According to r2SCAN+rVV10, orthorhombic ordered BaTe0.75Se0.25 (space group Pmmm) (at 300 K) has a κL of 4.4 W m⁻¹ K⁻¹, a lattice thermal conductivity κ_pure of isotopically pure material of 4.4 W m⁻¹ K⁻¹, a lattice thermal conductivity at a crystallite size of 100 nm of 3.1 W m⁻¹ K⁻¹, a lattice thermal diffusivity of 4.4 mm²/s, a CV of 0.99 MJ/(m³ K) and a heat-capacity-weighted anharmonic phonon linewidth as a percentage of frequency of 1.3.
At the DFT (r2SCAN) level, bowieite (Rh2S3) (at 600 K) shows a κL of 9.9 W m⁻¹ K⁻¹, a lattice thermal conductivity κ_pure of isotopically pure material of 9.9 W m⁻¹ K⁻¹, a lattice thermal conductivity at a crystallite size of 100 nm of 6.3 W m⁻¹ K⁻¹, a lattice thermal diffusivity of 3.9 mm²/s, a CV of 2.53 MJ/(m³ K) and a heat-capacity-weighted anharmonic phonon linewidth as a percentage of frequency of 0.90.
At the DFT (r2SCAN) level, SrCa4S5 (space group C2/m) (at 300 K) shows an a-axis lattice thermal conductivity of 8.5 W m⁻¹ K⁻¹, a lattice thermal conductivity κl in the b direction of 12 W m⁻¹ K⁻¹ and a phonon thermal conductivity parallel to c of 8.3 W m⁻¹ K⁻¹.
According to r2SCAN+U, VO2 (space group Pbca) (at 300 K) (remark: These force constants put the top of the spectrum at 813 cm⁻¹, where frozen waves give 856, so the fit is doubtful) has a κL of 13 W m⁻¹ K⁻¹, a lattice thermal conductivity κ_pure of isotopically pure material of 13 W m⁻¹ K⁻¹, a lattice thermal conductivity at a crystallite size of 100 nm of 8.5 W m⁻¹ K⁻¹, a lattice thermal diffusivity of 4.3 mm²/s, a CV of 2.96 MJ/(m³ K) and a heat-capacity-weighted anharmonic phonon linewidth as a percentage of frequency of 1.4. When VO2 (P21/c) is measured, the thermal conductivity is 3.5 W/(m K) (polycrystal, 99% dense, 295 K, laser flash).
At the DFT (r2SCAN) level, orthorhombic Lu5O12Y3 (space group I2_12_12_1) (at 300 K) shows a κL of 11 W m⁻¹ K⁻¹, a lattice thermal conductivity κ_pure of isotopically pure material of 11 W m⁻¹ K⁻¹, a lattice thermal conductivity at a crystallite size of 100 nm of 4.9 W m⁻¹ K⁻¹, a lattice thermal diffusivity of 4.6 mm²/s, a CV of 2.35 MJ/(m³ K) and a heat-capacity-weighted anharmonic phonon linewidth as a percentage of frequency of 1.4.
At the r2SCAN+U level, BaMn(AsO4)2 (space group C2/m) (at 300 K) shows a κL of 2.5 W m⁻¹ K⁻¹, a lattice thermal conductivity κ_pure of isotopically pure material of 2.5 W m⁻¹ K⁻¹, a lattice thermal conductivity at a crystallite size of 100 nm of 2.1 W m⁻¹ K⁻¹, a lattice thermal diffusivity of 1.1 mm²/s, a CV of 2.15 MJ/(m³ K) and a heat-capacity-weighted anharmonic phonon linewidth as a percentage of frequency of 3.3.
At the r2SCAN+U level, hexagonal AgCuFe2O4 (space group P-6m2) (at 600 K) shows an a-axis lattice thermal conductivity of 6.9 W m⁻¹ K⁻¹, a lattice thermal conductivity κl in the b direction of 6.9 W m⁻¹ K⁻¹ and a phonon thermal conductivity parallel to c of 10 W m⁻¹ K⁻¹.
According to DFT (r2SCAN), layered perovskite Li2O7SrTa2 (space group Cmcm) (at 300 K) has a κL of 4.3 W m⁻¹ K⁻¹, a lattice thermal conductivity κ_pure of isotopically pure material of 4.3 W m⁻¹ K⁻¹, a lattice thermal conductivity at a crystallite size of 100 nm of 3.5 W m⁻¹ K⁻¹, a lattice thermal diffusivity of 1.6 mm²/s, a CV of 2.74 MJ/(m³ K) and a heat-capacity-weighted anharmonic phonon linewidth as a percentage of frequency of 3.9.
According to r2SCAN+rVV10, monoclinic MgS3Si (space group P2_1/m) (at 300 K) has an a-axis lattice thermal conductivity of 4.5 W m⁻¹ K⁻¹, a lattice thermal conductivity κl in the b direction of 12 W m⁻¹ K⁻¹ and a phonon thermal conductivity parallel to c of 1.1 W m⁻¹ K⁻¹.
According to r2SCAN+U, orthorhombic BaDy2MnO5 (space group Pnma) (at 300 K) has an a-axis lattice thermal conductivity of 3.1 W m⁻¹ K⁻¹, a lattice thermal conductivity κl in the b direction of 3.8 W m⁻¹ K⁻¹ and a phonon thermal conductivity parallel to c of 3.1 W m⁻¹ K⁻¹.
At the r2SCAN+U level, monoclinic Fe2Ge3O8 (space group C2/m) (at 300 K) shows a κL of 14 W m⁻¹ K⁻¹, a lattice thermal conductivity κ_pure of isotopically pure material of 14 W m⁻¹ K⁻¹, a lattice thermal conductivity at a crystallite size of 100 nm of 7.7 W m⁻¹ K⁻¹, a lattice thermal diffusivity of 5.1 mm²/s, a CV of 2.83 MJ/(m³ K) and a heat-capacity-weighted anharmonic phonon linewidth as a percentage of frequency of 1.6.
According to r2SCAN+rVV10, AgCd2AlSe4 (space group I-42m) (at 300 K) has a κL of 1.7 W m⁻¹ K⁻¹, a lattice thermal conductivity κ_pure of isotopically pure material of 1.7 W m⁻¹ K⁻¹, a lattice thermal conductivity at a crystallite size of 100 nm of 0.95 W m⁻¹ K⁻¹, a lattice thermal diffusivity of 1.1 mm²/s, a CV of 1.49 MJ/(m³ K) and a heat-capacity-weighted anharmonic phonon linewidth as a percentage of frequency of 3.8.
At the DFT (r2SCAN) level, CoAsS (space group Pmn21) (at 300 K) shows a κL of 39 W m⁻¹ K⁻¹, a lattice thermal conductivity κ_pure of isotopically pure material of 40 W m⁻¹ K⁻¹, a lattice thermal conductivity at a crystallite size of 100 nm of 20 W m⁻¹ K⁻¹, a lattice thermal diffusivity of 16 mm²/s, a CV of 2.45 MJ/(m³ K) and a heat-capacity-weighted anharmonic phonon linewidth as a percentage of frequency of 0.22.
According to DFT (r2SCAN), orthorhombic Bi2O5Sr2 (space group Pnma) (at 300 K) has a κL of 3.0 W m⁻¹ K⁻¹, a lattice thermal conductivity κ_pure of isotopically pure material of 3.0 W m⁻¹ K⁻¹, a lattice thermal conductivity at a crystallite size of 100 nm of 2.0 W m⁻¹ K⁻¹, a lattice thermal diffusivity of 1.6 mm²/s, a CV of 1.87 MJ/(m³ K) and a heat-capacity-weighted anharmonic phonon linewidth as a percentage of frequency of 3.0.
According to DFT (r2SCAN), tetragonal FLa2NTe (space group I-4m2) (at 600 K) has a κL of 1.9 W m⁻¹ K⁻¹, a lattice thermal conductivity κ_pure of isotopically pure material of 1.9 W m⁻¹ K⁻¹, a lattice thermal conductivity at a crystallite size of 100 nm of 1.7 W m⁻¹ K⁻¹, a lattice thermal diffusivity of 1.1 mm²/s, a CV of 1.76 MJ/(m³ K) and a heat-capacity-weighted anharmonic phonon linewidth as a percentage of frequency of 5.3.
At the r2SCAN+U level, GaZrMoO6 (space group P42nm) (at 300 K) shows an a-axis lattice thermal conductivity of 5.1 W m⁻¹ K⁻¹, a lattice thermal conductivity κl in the b direction of 5.1 W m⁻¹ K⁻¹ and a phonon thermal conductivity parallel to c of 4.6 W m⁻¹ K⁻¹.
According to r2SCAN+rVV10, trigonal FRhS (space group P3m1) (at 300 K) has an a-axis lattice thermal conductivity of 53 W m⁻¹ K⁻¹, a lattice thermal conductivity κl in the b direction of 53 W m⁻¹ K⁻¹ and a phonon thermal conductivity parallel to c of 3.5 W m⁻¹ K⁻¹.
At the r2SCAN+U level, rhombohedral B4LaMo3O12 (space group R32) (at 300 K) shows a κL of 3.0 W m⁻¹ K⁻¹, a lattice thermal conductivity κ_pure of isotopically pure material of 3.0 W m⁻¹ K⁻¹, a lattice thermal conductivity at a crystallite size of 100 nm of 2.4 W m⁻¹ K⁻¹, a lattice thermal diffusivity of 1.3 mm²/s, a CV of 2.34 MJ/(m³ K) and a heat-capacity-weighted anharmonic phonon linewidth as a percentage of frequency of 2.6.
According to DFT (r2SCAN), orthorhombic Ba2O4Si (space group Pnma) (at 300 K) has an a-axis lattice thermal conductivity of 1.3 W m⁻¹ K⁻¹, a lattice thermal conductivity κl in the b direction of 1.1 W m⁻¹ K⁻¹ and a phonon thermal conductivity parallel to c of 0.97 W m⁻¹ K⁻¹.
According to r2SCAN+rVV10, MgInAlTe4 (space group I-4) (at 300 K) has an a-axis lattice thermal conductivity of 3.4 W m⁻¹ K⁻¹, a lattice thermal conductivity κl in the b direction of 3.4 W m⁻¹ K⁻¹ and a phonon thermal conductivity parallel to c of 3.7 W m⁻¹ K⁻¹.
According to DFT (r2SCAN), Ti3Al (space group P63/mmc) (at 600 K) (remark: metallic, and in good metals electrons carry most of the heat; by r2SCAN, their part is 14 W/(m K) at 300 K; the lattice part leaves out scattering by electrons, so may be too high) has a κL of 8.5 W m⁻¹ K⁻¹, a lattice thermal conductivity κ_pure of isotopically pure material of 8.8 W m⁻¹ K⁻¹, a lattice thermal conductivity at a crystallite size of 100 nm of 6.8 W m⁻¹ K⁻¹, a lattice thermal diffusivity of 3.5 mm²/s, a CV of 2.43 MJ/(m³ K) and a heat-capacity-weighted anharmonic phonon linewidth as a percentage of frequency of 1.3.
According to r2SCAN+rVV10, tetragonal Se2Si (space group I-42d) (at 600 K) has an a-axis lattice thermal conductivity of 3.0 W m⁻¹ K⁻¹, a lattice thermal conductivity κl in the b direction of 3.0 W m⁻¹ K⁻¹ and a phonon thermal conductivity parallel to c of 3.6 W m⁻¹ K⁻¹.
At the r2SCAN+U level, rhombohedral HfMnO3 (space group R-3) (at 300 K) shows a κL of 6.5 W m⁻¹ K⁻¹, a lattice thermal conductivity κ_pure of isotopically pure material of 6.5 W m⁻¹ K⁻¹, a lattice thermal conductivity at a crystallite size of 100 nm of 3.7 W m⁻¹ K⁻¹, a lattice thermal diffusivity of 2.4 mm²/s, a CV of 2.71 MJ/(m³ K) and a heat-capacity-weighted anharmonic phonon linewidth as a percentage of frequency of 2.5.
At the DFT (r2SCAN) level, rhombohedral B2O6PtSr (space group R-3) (at 600 K) shows a κL of 4.9 W m⁻¹ K⁻¹, a lattice thermal conductivity κ_pure of isotopically pure material of 5.0 W m⁻¹ K⁻¹, a lattice thermal conductivity at a crystallite size of 100 nm of 3.7 W m⁻¹ K⁻¹, a lattice thermal diffusivity of 1.6 mm²/s, a CV of 3.04 MJ/(m³ K) and a heat-capacity-weighted anharmonic phonon linewidth as a percentage of frequency of 2.5.
According to DFT (r2SCAN), orthorhombic CrIn2O8Te (space group Cmmm) (at 300 K) has a κL of 19 W m⁻¹ K⁻¹, a lattice thermal conductivity κ_pure of isotopically pure material of 19 W m⁻¹ K⁻¹, a lattice thermal conductivity at a crystallite size of 100 nm of 11 W m⁻¹ K⁻¹, a lattice thermal diffusivity of 7.1 mm²/s, a CV of 2.63 MJ/(m³ K) and a heat-capacity-weighted anharmonic phonon linewidth as a percentage of frequency of 1.3.
At the DFT (r2SCAN) level, cubic F2Pd (space group Pa-3) (at 300 K) shows a κL of 11 W m⁻¹ K⁻¹, a lattice thermal conductivity κ_pure of isotopically pure material of 11 W m⁻¹ K⁻¹, a lattice thermal conductivity at a crystallite size of 100 nm of 7.4 W m⁻¹ K⁻¹, a lattice thermal diffusivity of 3.7 mm²/s, a CV of 2.88 MJ/(m³ K) and a heat-capacity-weighted anharmonic phonon linewidth as a percentage of frequency of 1.2.
At the DFT (r2SCAN) level, tetragonal In2MoO6 (space group P4_2/mnm) (at 600 K) shows a κL of 4.0 W m⁻¹ K⁻¹, a lattice thermal conductivity κ_pure of isotopically pure material of 4.0 W m⁻¹ K⁻¹, a lattice thermal conductivity at a crystallite size of 100 nm of 3.4 W m⁻¹ K⁻¹, a lattice thermal diffusivity of 1.3 mm²/s, a CV of 3.13 MJ/(m³ K) and a heat-capacity-weighted anharmonic phonon linewidth as a percentage of frequency of 7.7.
At the DFT (r2SCAN) level, monoclinic BaI2O6 (space group C2/c) (at 300 K) shows an a-axis lattice thermal conductivity of 1.4 W m⁻¹ K⁻¹, a lattice thermal conductivity κl in the b direction of 0.78 W m⁻¹ K⁻¹ and a phonon thermal conductivity parallel to c of 1.5 W m⁻¹ K⁻¹.
According to r2SCAN+rVV10, tetragonal MnRbSb (space group P4/nmm) (at 300 K) has a κL of 3.4 W m⁻¹ K⁻¹, a lattice thermal conductivity κ_pure of isotopically pure material of 3.4 W m⁻¹ K⁻¹, a lattice thermal conductivity at a crystallite size of 100 nm of 2.4 W m⁻¹ K⁻¹, a lattice thermal diffusivity of 2.6 mm²/s, a CV of 1.30 MJ/(m³ K) and a heat-capacity-weighted anharmonic phonon linewidth as a percentage of frequency of 1.3.
At the DFT (r2SCAN) level, cubic B12Zr (space group Fm-3m) (at 600 K) (remark: metallic, and in good metals electrons carry most of the heat; by r2SCAN, their part is 36 W/(m K) at 300 K; the lattice part leaves out scattering by electrons, so may be too high) shows a κL of 7.9 W m⁻¹ K⁻¹, a lattice thermal conductivity κ_pure of isotopically pure material of 8.3 W m⁻¹ K⁻¹, a lattice thermal conductivity at a crystallite size of 100 nm of 7.1 W m⁻¹ K⁻¹, a lattice thermal diffusivity of 1.8 mm²/s, a CV of 4.31 MJ/(m³ K) and a heat-capacity-weighted anharmonic phonon linewidth as a percentage of frequency of 4.0.
According to r2SCAN+U, Na3Ni(CO3)(PO4) (space group P21/m) (at 300 K) has an a-axis lattice thermal conductivity of 1.9 W m⁻¹ K⁻¹ and a phonon thermal conductivity parallel to c of 1.8 W m⁻¹ K⁻¹.
According to r2SCAN+rVV10, orthorhombic As2CdSr2 (space group Cmc2_1) (at 600 K) has an a-axis lattice thermal conductivity of 1.4 W m⁻¹ K⁻¹, a lattice thermal conductivity κl in the b direction of 0.80 W m⁻¹ K⁻¹ and a phonon thermal conductivity parallel to c of 1.0 W m⁻¹ K⁻¹.